We ran G0W0 from r2SCAN on rock-salt SrS (Fm-3m) (on the r2SCAN+rVV10 structure) and found that its computed band gap is 4.38 eV. Experiment gives it a band gap of 4.3 eV (rock salt, indirect).
We ran r2SCAN+rVV10 with HSE06 band edges on N on S's site in Ba2TiS4 (P21/m) (site 4f at -0.01 0.01 0.72, in the growth that favours it most) and found that its formation energy E_f of the defect with charge +3 for a Fermi level at the top of the valence band is 2.56 eV, its formation energy E_f of the defect with charge +2 for a Fermi level at the top of the valence band is 1.96 eV, its formation energy E_f of the defect with charge +1 for a Fermi level at the top of the valence band is 2.17 eV, its formation energy E_f of the defect with charge 0 for a Fermi level at the top of the valence band is 3.33 eV and its formation energy E_f of the defect with charge -1 for a Fermi level at the top of the valence band is 4.22 eV.
When Rb2TbErTe4 (P2/m) is calculated with r2SCAN+rVV10 shifted to the HSE06 gap, the n∞ is 2.48, the electronic dielectric constant is 6.14, the n at 589 nm is 2.77, the birefringence Δn at long wavelengths is 0.152, the optical anisotropy Δn (589 nm) is 0.278 and the E_onset (direct absorption, α = 1/μm) is 2.87 eV.
When NbRuCoAl (Pmmm) is calculated with PBEsol+SOC, the magnetization M is 0.17 μB/atom.
We ran PET-OMat-S+D3(BJ) (machine-learned potential) on Ag2ZnGeS3Se (Cm) (remark: without LO-TO splitting) and found that its highest-frequency Γ mode without LO–TO splitting is 362 cm⁻¹.
We ran r2SCAN meta-GGA on BaZnSi (P6_3/mmc) and found that its phonon contribution to the Helmholtz free energy (T = 50 K) is 26 meV/atom, its phonon contribution to the Helmholtz free energy (T = 100 K) is 21 meV/atom, its phonon contribution to the Helmholtz free energy (T = 200 K) is -2 meV/atom, its phonon contribution to the Helmholtz free energy (T = 298 K) is -37 meV/atom, its phonon contribution to the Helmholtz free energy (T = 600 K) is -185 meV/atom and its phonon contribution to the Helmholtz free energy (T = 1000 K) is -442 meV/atom.
When SrBiF5 (C2/c) is calculated with r2SCAN meta-GGA (remark: has imaginary modes; without LO-TO splitting), the highest-frequency Γ mode without LO–TO splitting is 426 cm⁻¹.
We ran r2SCAN+U+rVV10 on NiMnI4 (R-3m) and found that its NN Ni–I separation is 2.79 Å and its NN Mn–I separation is 2.89 Å.
We ran r2SCAN meta-GGA on Hf3Ir2Sn3 (P-62m) and found that its (ρλ)_max (worst transport axis) is 28.2 ×10⁻¹⁶ Ω m².
When ScPb2TaO6 (P2_1/c) (external pressure of 6 GPa) is calculated with HSE06 hybrid DFT, the volume is 12.9 A^3/atom.
We ran HSE06 hybrid DFT on NaTl2BiF6 (P2_1/c) and found that its computed minimum direct energy gap is 5.32 eV.
We ran r2SCAN+rVV10 on the (10-1) surface of monoclinic Li2ZrO3 (C2/c) and found that its surface ionization potential (IP) is 5.35 eV.
When Y4FeGa12 (Im-3m) is calculated with r2SCAN meta-GGA, the computed band gap is 0.00 eV.
We ran r2SCAN meta-GGA on hollandite-type KV4O8 and found that its volume is 11.1 A^3/atom. Measurements on it find a volume of 11.13 Å³/atom (diffraction).
When Cu2ZrTeSeS (C2/m) is calculated with r2SCAN meta-GGA, the Fröhlich coupling constant α for electrons is 0.435, the Eb (electron polaron) is 11 meV, the conduction-band polaron mass is 0.88 m_e, the hole Fröhlich coupling constant is 0.281, the binding energy of the hole polaron is 7.2 meV and the effective mass of the hole polaron is 0.32 m_e.
We ran HSE06 hybrid DFT on skutterudite CoAs3 (Im-3) and found that its computed minimum direct energy gap is 0.61 eV. As measured, it has a band gap of 0.25 eV (thermal gap, approximate).
We ran r2SCAN meta-GGA on Sc5Si2Te (I4/mcm) (remark: metallic, and in good metals electrons carry most of the heat) and found that its bulk/shear modulus ratio is 1.69, its longitudinal sound velocity vL is 6.00 km/s, its transverse wave speed cT is 3.45 km/s, its Debye sound velocity vD is 3.83 km/s, its Debye temperature θD is 416 K and its theoretical minimum κL is 0.95 W/m-K.
We ran DD-RSH-CAM on a W dopant on a Ta site (W_Ta) in ScTaO4 (Pnc2) (remark: further charges may be stable) and found that its trap level Et − Ev (1+/0) is 4.00 eV, its trap depth Ec − Et (1+/0) is 2.35 eV, its trap level Et − Ev (0/1-) is 4.85 eV, its trap depth Ec − Et (0/1-) is 1.51 eV, its trap level Et − Ev (1-/2-) is 5.44 eV and its trap depth Ec − Et (1-/2-) is 0.91 eV.
We ran HSE06 hybrid DFT on the La–W complex (La_Hf–W_Hf) in ordered Hf0.5Zr0.5O2 (Pc) (alloy in an ordered configuration) (remark: some electrons of La_Hf–W_Hf(-5) may be the host's own; La_Hf–W_Hf(-5) may not be converged; some electrons of W_Hf(-4) may be the host's own) and found that its E_bind (positive if bound) for La_Hf¹⁻ + W_Hf⁴⁻ -> (La_Hf–W_Hf)⁵⁻ is 0.06 eV.
We ran r2SCAN with spin–orbit coupling on holes in CaAgSb (Pnma) (remark: The undoped crystal's own electrons and holes change the coefficient by 10 μV/K or more up to 10¹⁸ per cm³ at 300 K, up to 10¹⁹ at 600 K and up to 10¹⁹ at 900 K, and the second set's often at heavier doping and lower temperature too. Those values hang on the gap, and on giving electrons and holes the same relaxation time. r2SCAN usually makes a gap too narrow. HSE06 gives these bands a gap of 0.33 eV) and found that its maximum PF/τ at 600 K with a Seebeck coefficient of at least 100 μV/K in magnitude is 4.9 ×10¹⁰ W/(m K² s) and its maximum PF/τ at 900 K with a Seebeck coefficient of at least 100 μV/K in magnitude is 11 ×10¹⁰ W/(m K² s).
When GaS on ZrNCl is calculated with r2SCAN+rVV10 with HSE06 band edges (remark: this method failed a lab check: barrier for holes), the valence band offset of the bottom layer with respect to the top layer is -0.605 eV.
When tetragonal Fe2B is calculated with r2SCAN, quasi-harmonic to first order, the average linear CTE at room temperature (r2SCAN) is 9.6 10⁻⁶/K, the average linear thermal expansion coefficient from 300 to 1000 K calculated with r2SCAN is 10.9 10⁻⁶/K, the Grüneisen γ (300 K, r²SCAN) is 1.79 and the r2SCAN thermal pressure coefficient at room temperature is 6.65 MPa/K. Experimentally, Fe2B (I4/mcm) has a linear thermal expansion coefficient of 7.85 10⁻⁶/K (CuAl2 type).
When Li4NiFe3(PO4)4 (Pm) is calculated with r2SCAN+U, the volume is 10.2 A^3/atom.
We ran HSE06 hybrid DFT on C13H10BrClN2PdS (P-1) and found that its computed minimum direct energy gap is 2.33 eV and its computed band gap with SOC is 2.30 eV.